With r2SCAN+rVV10, we obtain for CaInP [P4/nmm, no. 129] a bulk modulus of 47 GPa. Calculations on Zr2Sn [P6_3/mmc, no. 194] with PBEsol yield a bulk modulus of 117 GPa. Calculations on Ti2VO4 [C2/m, no. 12] with r2SCAN+U yield a bulk modulus of 148 GPa. Calculations on Ca2IrIn3 [P63/mmc] with r2SCAN yield a bulk modulus of 72 GPa. Calculations on SrCa2LaRh [P4/mmm] with r2SCAN yield a bulk modulus of 31 GPa. With r2SCAN, we obtain for Er3Pt4 [R-3, no. 148] a bulk modulus of 131 GPa. Calculations on triiron phosphide [Fm-3m, no. 225] with r2SCAN yield a bulk modulus of 183 GPa. Experimentally, Fe3P (tetragonal schreibersite-type, I-4) has a bulk modulus of 162.4 GPa (300 K, single-crystal and powder XRD in diamond anvil cell). Calculations on Sr2Cu2Tc2O7 [P1, no. 1] with r2SCAN+U yield a bulk modulus of 166 GPa. With PBEsol, we obtain for CoNiAl [P3m1, no. 156] a bulk modulus of 162 GPa. With PET-OMat-S (machine-learned potential), we obtain for Sr2MgS3 [P-3m1, no. 164] a bulk modulus of 54 GPa. With r2SCAN, we obtain for LiEu2(CN2)Br3 [Fd-3m, no. 227] a bulk modulus of 42 GPa. With r2SCAN, we obtain for ordered W0.75Mo0.25Fe2 [P3m1, no. 156] a bulk modulus of 220 GPa.